{"formula": "LaVSi3", "sg": "P6_3/mmc", "xc": "r2SCAN", "cell volume per atom [Å³/atom]": 18.3}
{"formula": "Ce4YN5", "sg": "I4/mmm", "xc": "r2SCAN", "cell volume per atom [Å³/atom]": 16.1}
{"formula": "PdPtZn", "sg": "Cmcm", "xc": "r2SCAN", "cell volume per atom [Å³/atom]": 14.3}
{"formula": "ScCuNiSn", "sg": "F-43m", "xc": "HSE06", "cell volume per atom [Å³/atom]": 15.6}
{"formula": "RhZnIn", "sg": "Cmcm", "xc": "r2SCAN", "cell volume per atom [Å³/atom]": 16.6}
{"formula": "barium orthogermanate (Ba2GeO4)", "sg": "Pnma", "xc": "r2SCAN", "cell volume per atom [Å³/atom]": 16.9}
{"formula": "CaMgPH", "sg": "P6_3mc", "xc": "PBEsol", "cell volume per atom [Å³/atom]": 18.2}
{"formula": "La2MgAs2", "sg": "P4/mbm", "xc": "r²SCAN+rVV10", "cell volume per atom [Å³/atom]": 25.8}
{"formula": "CaNiZn", "sg": "Pnma", "xc": "r2SCAN", "cell volume per atom [Å³/atom]": 18.2}
{"formula": "manganese disulfide (MnS2)", "sg": "C2/m", "xc": "r²SCAN+rVV10", "cell volume per atom [Å³/atom]": 18.5, "observed": "MnS2 (Pa-3): volume = 18.76 Å³/atom (diffraction)"}
{"formula": "Mg3BeO4", "sg": "Cm", "xc": "PBEsol", "cell volume per atom [Å³/atom]": 10.5}
{"formula": "LaPt6B2", "sg": "R-3m", "xc": "r2SCAN", "cell volume per atom [Å³/atom]": 15.8}